DFT results

r2SCAN+rVV10 run on triclinic (NH4)4(UO2)2(C2O4)3(SCN)2·2H2O (space group P-1, No. 2) finished: number of electrons in occupied 3p states per S atom = 4.2, VBM-referenced center of mass of the occupied S 3p partial DOS = -1.42 eV
vdW-DF3-opt2 run on tetragonal MgTi2Ir3 (space group P4/mmm, No. 123) finished: calculated bandgap = 0.0 eV
r2SCAN meta-GGA run on orthorhombic Co3Ir (space group Pmmm, No. 47) finished: L* = 83, CIE a* = 1, b* (CIELAB color) = 3, chroma (C*_ab) = 3
DFT (PBEsol) run on tetragonal In2Al2NAs3 (space group P-4m2, No. 115) finished: calculated bandgap = 0.0 eV
r2SCAN with spin–orbit coupling run on rhombohedral NiAuSe2 (space group R-3m, No. 166) finished: magnetocrystalline anisotropy energy per unit volume = 0.89 MJ/m³, magnetic anisotropy ΔE = 0.46 meV per magnetic atom
DFT-LDA run on tetragonal HfTiSi (space group P4/nmm, No. 129) finished: formation enthalpy = -0.8 eV per atom
r2SCAN meta-GGA run on non-crystalline hafnium tantalum zirconium oxide (Hf0.58Ta0.33Zr0.09O2.165) (remark: a learned potential made the glass) finished: static k value = 18.931
r2SCAN meta-GGA run on tetragonal Y2Ni3IrP4 (space group P-4m2, No. 115) finished: single-crystal elastic constant C11 = 231 GPa, single-crystal elastic constant C12 = 123 GPa, single-crystal elastic constant C13 = 125 GPa, single-crystal elastic constant C33 = 277 GPa, single-crystal elastic constant C44 = 86.7 GPa, single-crystal elastic constant C66 = 26.2 GPa
r2SCAN+U run on AlWO4 (space group Cmmm), (111) surface, ending in 2 O over AlW, from the bulk band edges finished: valence band maximum below the vacuum level = 5.8 eV
r2SCAN meta-GGA run on LaYAu2Si2 (space group P-3m1) finished: formation enthalpy = -0.9 eV per atom
DFT (PBEsol) run on In3Al4As4Bi3 (space group R3m), at 2 GPa finished: calculated bandgap = 0.0 eV
DFT (PBEsol) run on tetragonal Co2FeGa (space group P4/mmm, No. 123) finished: electrical resistivity along the a axis at room temperature = 12 μΩ-cm, ρ (I ∥ c) at room temperature = 9.7 μΩ-cm [observed: Co2FeGa (Fm-3m): resistivity 20 μΩ cm (polycrystal, 295 K, DC four-terminal)]